Within rigid-ion Morse (force field), ordered Ba0.5Ca0.5O [No. 123] is found to have a volume per atom of 17.5 Å^3/atom.
Within r2SCAN, CrTaO4 [I41md] is found to have a volume per atom of 10.9 Å^3/atom.
When C7H8Cl2O4 (C2) at ambient pressure is measured, the volume is 11.42 Å³/atom (100 K, diffraction). C7H8Cl2O4 [C2] (at 2 GPa) was studied in HSE06+D3, where its volume per atom equals 10.0 Å^3/atom.
Ga2NP [R3m] (+1% uniaxial strain along [1-100]) was studied in PBEsol, where its volume per atom equals 15.6 Å^3/atom.
Mn3Pd4In [I4/mmm] (at 2 GPa) was studied in BEEF-vdW (remark: not the ground state; doubtful: it relaxed to a cell whose proportions differ from the given one's by over 8%), where its volume per atom equals 16.0 Å^3/atom.
Within MS-B86bl, YScCO [No. 186] is found to have a volume per atom of 15.7 Å^3/atom.
As measured, LaAu2Si2 (I4/mmm) has a volume of 19.15 Å³/atom (diffraction). Within MACE-MPA-0 (machine-learned potential), LaAu2Si2 [I4/mmm] is found to have a volume per atom of 20.0 Å^3/atom.
Within PET-OMAD-S (machine-learned potential), WNi2Si3 [No. 26] (-0.75% biaxial strain in the (100) plane) is found to have a volume per atom of 12.6 Å^3/atom.